{"formula": "TaTiC", "sg": "R3m, #160", "case": "on the lattice of ZrTiC", "xc": "LAK", "DOS within ~0.2 eV of EF [states/eV per atom]": 0.676, "Fermi-surface average of vF [10⁵ m/s]": 3.784}
{"formula": "CuCo₆O₇", "sg": "C2/m, #12", "xc": "r²SCAN+U", "highest magnetic moment on any atom [μB]": 2.58, "spontaneous magnetization [T]": 0.00, "lowest energy among non-FM spin configurations, referenced to FM [meV per magnetic atom]": -60.3}
{"formula": "CsLiMn₂As₂", "sg": "P4mm, #99", "case": "transition: Néel", "xc": "r²SCAN+rVV10 fit to orders", "Curie-Weiss temperature from energy mapping [K]": -2058}
{"formula": "Li₄WO₅", "sg": "I4/m, #87", "xc": "hybrid DFT (HSE06)", "computed VBM–CBM gap [eV]": 4.16, "observed": "Li4WO5 (P-1): optical gap 4.12 eV (powder, absorption onset in UV-Vis diffuse reflectance)"}
{"formula": "LiMg₂In₂", "sg": "Cmcm, #63", "xc": "DFT (r2SCAN)", "planar-surface αs [%]": 22, "Q_LSP (−ε′/ε″) at 300 nm": 2.92, "reflectivity at 300 nm [%]": 82, "daylight transmittance at a film thickness of 10 nm [%]": 14, "difference in reflectivity between polarization directions at a wavelength of 300 nm [points]": 2, "intermediate principal plasma energy normalized to the largest": 0.86}
{"formula": "Heusler Ni2HfAl", "sg": "Fm-3m", "xc": "DFT (r2SCAN)", "calculated density [g/cm³]": 9.72, "decomposition energy ΔEd (compound minus competing phases) [meV atom⁻¹]": 17, "atomisation energy per atom [eV atom⁻¹]": 5.45, "N(EF) [per eV per atom]": 0.67}
{"formula": "GaAlSb₂", "sg": "P4̄m2, #115", "xc": "vdW-DF-cx", "average volume per atom [Å^3/atom]": 29.7}
{"formula": "CaB₂O₃F₂", "sg": "P31m, #157", "xc": "DFT-PBE", "average volume per atom [Å^3/atom]": 9.8}
{"formula": "RaBiO₂Br", "sg": "I4₁/amd, #141", "xc": "DD-r²SCANH with spin-orbit coupling", "Eg^dir − Eg (DD-r2SCANH) [eV]": 0.00}
{"formula": "CaAlSiH", "sg": "P3m1, #156", "xc": "PET-OMAD-S (machine-learned potential)", "single-crystal elastic constant C44 [GPa]": 40.67, "Poisson's ratio νH in the Hill approximation": 0.218, "aggregate compressional wave velocity VP [km/s]": 6.674, "polycrystalline transverse sound velocity [km/s]": 4.008, "elastic-constant Debye temperature TD [K]": 516.2}
{"formula": "HfNbSi2", "sg": "R-3m", "xc": "DFT-PBEsol", "remark": "without LO-TO splitting", "maximum zone-center phonon frequency (no LO-TO splitting) [cm-1]": 387}
{"formula": "NaPd", "sg": "P63/mmc", "xc": "DFT (r2SCAN)", "computed VBM–CBM gap [eV]": 0.00}
{"formula": "Mg₆Sb₃As", "sg": "Cm, #8", "xc": "DFT (LDA)", "average volume per atom [Å^3/atom]": 23.8}
{"formula": "SrB₆", "sg": "Pm3̄m, #221", "xc": "DFT-PBEsol", "G_VRH [GPa]": 111.8, "isotropic Young's modulus in the Voigt–Reuss–Hill (VRH) scheme [GPa]": 269.4, "single-crystal elastic constant C11 [GPa]": 427.1, "single-crystal elastic constant C12 [GPa]": 14.56, "single-crystal elastic constant C44 [GPa]": 72.32, "Poisson's ratio νH in the Hill approximation": 0.205}
{"formula": "Hf₂NiPt", "sg": "P2₁/m, #11", "case": "no spin", "xc": "DFT (r2SCAN)", "atomisation energy per atom [eV atom⁻¹]": 6.58, "N(EF) [per eV per atom]": 0.705}
{"formula": "CsNa₃Cl₄", "sg": "Pm3̄m, #221", "xc": "DFT (LDA)", "orientationally averaged electronic relative permittivity εr,∞": 2.642, "direction-averaged n(0)": 1.625, "optical anisotropy Δn (ne − no)": 0.000}